First-principles data

PBEsol gives HfTaCN (space group P4/mmm) an E_f of -1.23 eV/atom.
HSE06 predicts that Fr₂NaYF₆ (space group Fm3̄m) has an E_f of -3.41 eV/atom.
r²SCAN+rVV10 gives TiPO₃F₃ (space group R3) an E_f of -3.06 eV/atom.
r2SCAN gives Li₂Ca (space group Fd3̄m) an E_f of -0.02 eV/atom. In experiments on Li2Ca (P63/mmc), the formation enthalpy is -8.701 kJ/mol (solution calorimetry in liquid Sn).
LDA gives half-Heusler hafnium nickel tin an E_f of -0.73 eV/atom.
MACE-MPA-0 (machine-learned potential) predicts that Cu₅ZnO₆ (space group Amm2) has an E_f of -0.73 eV/atom.
PBEsol gives La₃GaN (space group Pm3̄m) an E_f of -0.86 eV/atom.
LDA gives In2GaAlAs4 (space group P-42m) an E_f of -0.29 eV/atom.